{"compound": "Au₂Pd₅Fe₂", "space_group": "C2/m", "method": "DFT-r2SCAN", "remark": "metallic, and in good metals electrons carry most of the heat", "Pugh's ductility index (B/G)": 3.46, "compressional wave velocity [km/s]": 4.31, "transverse sound velocity [km/s]": 1.97, "mean acoustic wave velocity [km/s]": 2.22, "Debye temperature (ΘD) [K]": 268, "minimum lattice thermal conductivity [W/(m·K)]": 0.75}
{"compound": "PdCaP₂O₇", "space_group": "Imma", "method": "DFT-r2SCAN", "distance to the convex hull [meV per atom]": 0.0, "crystal binding energy relative to isolated atoms [eV per atom]": 5.33, "crystallographic density Dx [g/cm3]": 3.85}
{"compound": "Sb₅O₁₀P", "space_group": "P2₁2₁2₁", "method": "DFT-r2SCAN", "distance to the convex hull [meV per atom]": 6, "crystal binding energy relative to isolated atoms [eV per atom]": 4.41, "crystallographic density Dx [g/cm3]": 5.40, "formation energy E_f calculated with spin–orbit coupling (SOC) [eV per atom]": -1.620}
{"compound": "Cd₂HgMgSe₄", "space_group": "I4̄2m", "method": "r2SCAN+rVV10 and r2SCAN", "remark": "signs depend on the cell's orientation", "piezoelectric stress constant (e14) [C m⁻²]": 0.25, "piezoelectric stress constant (e36) [C m⁻²]": 0.24}
{"compound": "InBiS₃", "space_group": "P2₁/m", "system": "Co atom occupying an In lattice site", "method": "r2SCAN+rVV10 with HSE06 band edges", "N_unpaired (q = +3)": 1, "N_unpaired (q = +2)": 0.00, "N_unpaired (q = 0)": 0.00, "N_unpaired (q = -1)": 3, "N_unpaired (q = -2)": 2}
{"compound": "InGa2Te2", "space_group": "Cm", "method": "MACE-MPA-0 (machine-learned potential)", "atomic volume [A^3/atom]": 27.7}
{"compound": "VSc₂FeO₆", "space_group": "P1", "method": "r2SCAN+U shifted to the HSE06 gap", "direct absorption onset at α = 10 μm⁻¹ [eV]": 1.98, "ideal solar cell efficiency η (thickness L = 0.5 μm, direct absorption) [%]": 19.7}
{"compound": "TbCuSO₇H₃", "space_group": "Pnma", "method": "r2SCAN+U", "remark": "4f levels left out", "calculated electronic band gap [eV]": 2.44}
{"compound": "Zn₂Cd₂SrBa", "space_group": "P3̄m1", "method": "DFT-HSE06", "wavenumber of the lowest-lying optical phonon at the Brillouin zone centre (negative if imaginary) [cm^-1]": 53.91}
{"compound": "double perovskite Sr2AlTaO6", "space_group": "Fm-3m", "method": "r2SCAN + SOC", "ΔSO [eV]": 0.018, "valence-band spin splitting [meV]": 0.00, "spin-splitting coefficient αVB [eV Å]": 0.00, "ΔSO (conduction band) [eV]": 0.35, "energy separation of the spin-split conduction bands [meV]": 0.00}
{"compound": "Ag3InGa3", "space_group": "P63/mmc", "method": "DFT-r2SCAN", "mean Bader effective charge QB of Ag [e]": -0.24, "mean Bader effective charge QB of In [e]": 0.50, "mean Bader effective charge QB of Ga [e]": 0.08}
{"compound": "MnGaF₅·2H₂O", "space_group": "Imma", "method": "r2SCAN+U", "magnetization M [μ_B/atom]": 0.00}
{"compound": "AlInBa₂O₅", "space_group": "P6₃/mmc", "system": "n-type conduction", "method": "r2SCAN + SOC", "maximum power factor per unit relaxation time (PF/τ) at room temperature [×10¹⁰ W/(m K² s)]": 2.9, "maximum power factor per unit relaxation time (PF/τ) at 600 K [×10¹⁰ W/(m K² s)]": 7.4, "maximum power factor per unit relaxation time (PF/τ) at 900 K [×10¹⁰ W/(m K² s)]": 11}
{"compound": "SrNaI₂Br", "space_group": "P2₁/m", "method": "DFT-HSE06", "calculated Eg (direct) [eV]": 4.80, "calculated electronic band gap Eg with SOC included [eV]": 4.49, "calculated lowest direct bandgap including spin-orbit interaction [eV]": 4.49}
{"compound": "In₃AlZn₂Sc₆", "space_group": "I4mm", "method": "DFT-PBEsol", "density of electronic states g(E) within roughly 0.4 eV on either side of the Fermi level [states/eV per atom]": 0.656, "GH [GPa]": 42.09, "VRH-averaged elastic modulus E [GPa]": 107.1, "highest phonon frequency at q = 0 for the cell used in the calculation [cm^-1]": 282.4, "energy relative to the composition-weighted average of Sc₃ZnAl₂ and Sc₃ZnIn₂ in their P4/mmm forms [meV per atom]": 6.889, "polycrystalline Poisson's ratio ν (Hill average)": 0.272}
{"compound": "CoMnSb", "space_group": "P4/nmm", "method": "DFT-r2SCAN", "plasma frequency ωp [eV]": 4.65, "rms electron group velocity at EF [×10⁵ m/s]": 6.30, "ρ0 × λ [×10⁻¹⁶ Ω m²]": 15.8, "minimum plasma energy ħω_p [eV]": 4.21, "highest plasma frequency ωp in any direction [eV]": 4.85, "product of resistivity and electron mean free path along the most favourable axis [×10⁻¹⁶ Ω m²]": 14.9}
{"compound": "FeTlNa₂O₄", "space_group": "P2/m", "method": "AM05", "calculated electronic band gap [eV]": 0.24}
{"compound": "Ga₅Cu", "space_group": "I4/mcm", "method": "DFT-r2SCAN", "remark": "doubtful", "density of electronic states g(E) within roughly 0.4 eV on either side of the Fermi level [states/eV per atom]": 0.314}
{"compound": "AgPdBa₂", "space_group": "P2₁/m", "method": "DFT-r2SCAN", "mean Bader effective charge QB of Ba [e]": 1.13, "mean Bader effective charge QB of Pd [e]": -1.33, "mean Bader effective charge QB of Ag [e]": -0.94}
{"compound": "AgLuSi", "space_group": "P6̄2m", "system": "Si 2p XPS peak, reference: silicon, in space group 227", "method": "DFT-r2SCAN", "Fermi-level-referenced binding energy (BE) [eV]": 98.41, "core-level shift (CLS) [eV]": -0.38, "initial-state shift [eV]": 0.00, "screening contribution to ΔEB [eV]": -0.38}
{"compound": "IrNi₅Co₂", "space_group": "Immm", "method": "DFT-r2SCAN", "electric field gradient (EFG) Vzz at cobalt nuclei [×10²¹ V/m²]": -2.38, "Co quadrupolar asymmetry parameter ηQ": 0.56, "Co quadrupolar coupling constant CQ (absolute value) [MHz]": 24.2, "max. NQR freq. (Co) [MHz]": 5.01}
{"compound": "Rh₈Ca₃Sr", "space_group": "R3m", "method": "DFT-r2SCAN", "saturation magnetic polarisation Js [T]": 0.11, "degree of spin polarisation at the Fermi energy [%]": -35}
{"compound": "Ruddlesden-Popper TiYNaO₄", "space_group": "Pbcm", "method": "DFT-r2SCAN", "elastic stiffness C44 [GPa]": 83.3, "elastic stiffness C55 [GPa]": 39.6, "elastic stiffness C66 [GPa]": 54.7}
{"compound": "Zn₃Mg₃Ni₄Sr₂", "space_group": "Cmmm", "method": "AM05", "atomic volume [A^3/atom]": 17.9}
{"compound": "Ag₂KAsO₄", "space_group": "I4̄2m", "method": "DFT-r2SCAN", "hole effective mass in the ab plane [mₑ]": 0.98, "hole effective mass along c [mₑ]": 2.5}
{"compound": "MgAu₃", "space_group": "I4/mmm", "method": "SevenNet-0 (machine-learned potential)", "atomic volume [A^3/atom]": 17.9, "expt.": "MgAu3 (Cmcm): volume = 16.92 Å³/atom (diffraction)"}
{"compound": "orthorhombic WB", "system": "+1% uniaxial strain parallel to [001]", "method": "DFT-HSE06", "density of electronic states g(E) within roughly 0.2 eV on either side of the Fermi level [states/eV per atom]": 0.315, "Fermi-surface average of vF [10⁵ m/s]": 7.744}
{"compound": "Bi₃Mn₄O₁₅N", "space_group": "P312", "method": "r2SCAN+U+rVV10", "vibrational Helmholtz free energy at 50 K [meV per atom]": 76, "vibrational Helmholtz free energy at 100 K [meV per atom]": 74, "vibrational Helmholtz free energy at 200 K [meV per atom]": 64, "vibrational Helmholtz free energy at 298 K [meV per atom]": 47, "vibrational Helmholtz free energy at 600 K [meV per atom]": -39, "vibrational Helmholtz free energy at 1000 K [meV per atom]": -206}
{"compound": "CuRh₅Mn₂B₂", "space_group": "P4/mbm", "method": "DFT-r2SCAN", "Rh–B nearest-neighbor distance [angstrom]": 2.11, "Mn–B nearest-neighbor distance [angstrom]": 2.54, "Rh–Cu nearest-neighbor distance [angstrom]": 2.54}
{"compound": "Rb5O2F", "space_group": "Cmcm", "method": "r2SCAN+rVV10", "average QTAIM atomic volume of Rb [Å3]": 29.5, "average QTAIM atomic volume of O [Å3]": 23.8, "average QTAIM atomic volume of F [Å3]": 19.1}
{"compound": "weberite Cd₂Sb₂O₇", "method": "DFT-r2SCAN", "electron Fröhlich coupling constant": 1.52, "binding energy of the electron polaron [meV]": 76, "polaron effective mass m*p (electron) [mₑ]": 0.30, "Fröhlich α (holes)": 4.61, "polaron binding energy Ep (holes) [meV]": 240, "m* (hole polaron) [mₑ]": 6.7}
{"compound": "SnCo", "space_group": "C2/m", "method": "SG4", "density of electronic states g(E) within roughly 0.2 eV on either side of the Fermi level [states/eV per atom]": 0.772}